Compound	Symmetry	Case	Functional	Result	observed
wurtzite AlSb	-	-4.5% biaxial strain in the (0001) plane	GLLB-SC	hole effective mass mh* harmonically averaged over directions 0.267 m0	unstrained AlSb (zincblende, F-43m): hole mass = 0.4 m_e (300 K)
ThClF3	R-3m	-	HSE06	theoretical minimum direct energy gap 5.82 eV; ρ_calc 6.02 g cm⁻³; formation energy with respect to competing phases 102 meV/atom	-
Li₃Si	P6₃/mmc, no. 194	-	r2SCAN	formation enthalpy -0.13 eV per atom	-
MgZrAs₂	R3̄m, no. 166	-	r2SCAN	ρ_calc 5.29 g cm⁻³; formation energy with respect to competing phases 35 meV/atom; cohesive energy per atom 4.26 eV per atom; DOS at EF 0.17 per eV per atom	-
BaCaP₂Se₆	P2₁, no. 4	-	r²SCAN+rVV10	ρ_calc 4.42 g cm⁻³; formation energy with respect to competing phases 10 meV/atom; cohesive energy per atom 3.90 eV per atom	-
lithiated spinel LiVO₂	-	-	r²SCAN+rVV10	ρ_calc 4.34 g cm⁻³; formation energy with respect to competing phases 46 meV/atom; cohesive energy per atom 5.65 eV per atom	density = 4.23 g/cm³ (high-pressure form, cubic, single crystal)
LaSiSb	Cmcm, no. 63	-	r²SCAN+rVV10	magnetization M 0.00 Bohr magnetons per atom	-
Be4SbI5	Pmm2	-	r²SCAN+rVV10 with independent particles and HSE06's gap, at long wavelengths	independent-particle birefringence Δn in the long-wavelength limit 0.024; n(0) (IPA) 2.29	-
CrBSe3	P63/m	-	PBE	maximum local moment m_max 2.73 Bohr magnetons; saturation magnetization 0.00 T; energetic preference for ferromagnetism over the lowest-lying alternative ordering -30 meV per magnetic atom	-
GeI₃	R3̄, no. 148	-	r²SCAN+rVV10	magnetization M 0.00 Bohr magnetons per atom	-
Cs2ZnBrCl3	P212121	-	HSEsol	theoretical bandgap energy 5.73 eV	-
Bi2Se3	-	sheet, two layers, parallel, Se over Se	PBE+D4	EA 5.01 eV	-
HgTiO3	C2/m	-	r²SCAN+D4	ρ_calc 7.17 g cm⁻³; formation energy with respect to competing phases 22 meV/atom	-
B₆P	R3̄m, no. 166	-	PBE	shear elastic modulus 190 GPa; Young's modulus of elasticity 433 GPa	shear modulus = 205 GPa (polycrystal, derived from nanoindentation modulus and X-ray bulk modulus), Young's modulus = 454 GPa (polycrystal, nanoindentation)
Ac₂VTcO₆	P2₁/c, no. 14	-	r2SCAN	magnetization M 0.00 Bohr magnetons per atom	-
rock-salt SrO	-	+2.25% biaxial strain in the (001) plane	rigid-ion Morse (force field)	strain energy per atom 9.241 meV/atom; mean biaxial stress (tension positive) 3.619 GPa	-
Ca₂ZnN₂	I4/mmm, no. 139	+0.8% biaxial strain in the (001) plane	PBEsol	V/N 15.9 A^3/atom	unstrained Ca2ZnN2 (I4/mmm): volume = 16.26 Å³/atom (diffraction)
La₂MnSiN₄	P222₁, no. 17	-	r2SCAN	magnetization M 0.00 Bohr magnetons per atom	-
NiV5N4	P-6m2	-	PBE	maximum local moment m_max 0.25 Bohr magnetons; saturation magnetization 0.11 T; absolute value of the spin polarization at EF 7 %; energetic preference for ferromagnetism over the lowest-lying alternative ordering 0.0 meV per magnetic atom	-
Cs₂CdPbCl₆	Fm3̄m, no. 225	-	HSE06	theoretical lowest direct band-gap energy E_dir 4.343 eV	-
rock-salt CdS	-	-	PBEsol on HSE06 bands + SOC	isotropically averaged electron mobility μe at room temperature 198.9 cm² V⁻¹ s⁻¹	CdS (P63mc): electron mobility = 300 cm²/(V s) (298 K)
Sc₂ZnGa	Cmcm, no. 63	-	r2SCAN	theoretical bandgap energy 0.00 eV	-
SbAs	Pnma, no. 62	-	vdW-DF-cx	ρ_calc 6.34 g cm⁻³; DOS at EF 0.10 per eV per atom	SbAs (stibarsen, R-3m): density = 6.307 g/cm³ (calculated from X-ray cell)
LuZnSi	P6̄m2, no. 187	-	phonons alone in r²SCAN, at 300 K	r2SCAN electron mean free path at room temperature 7.8 nm	-
Li₄SmTl₃	Ima2, no. 46	-	r2SCAN	ρ_calc 7.70 g cm⁻³; formation energy with respect to competing phases 61 meV/atom; DOS at EF 0.28 per eV per atom	-
TiB	Pnma	-	PET-OMAD-S (machine-learned potential)	formation enthalpy -0.89 eV per atom	formation enthalpy = -160 kJ/mol (298 K)
K3AgCl4	Pmm2	-	r2SCAN	formation enthalpy -1.81 eV per atom	-
Zn₂STe	P4̄m2, no. 115	-	PBEsol	Debye temperature from elastic constants 269.9 K	-
InS	P6₃/mmc, no. 194	2D sheet, 1 layer	r²SCAN+D3(BJ)	cleavage energy 0.26 J m-2	-
PdAlO₂	R3̄m, no. 166	-	r2SCAN	formation enthalpy -2.23 eV per atom	-
Ga₂SiF₆	Fm3̄m, no. 225	-	the Bethe-Salpeter equation (on r²SCAN's bands)	S1 exciton binding energy (BSE) 0.900 eV; energy offset ΔE of the lowest optically bright exciton from the lowest singlet state 0.000 meV; total oscillator strength of the first bright excitonic transition 14.33 per nm³; first bright exciton's oscillator strength in its most strongly absorbed polarisation 14.3 per nm³; exciton singlet–triplet splitting 1603.8 meV	-
NaAsCO	R3m, no. 160	-	r2SCAN	formation enthalpy -0.47 eV per atom	-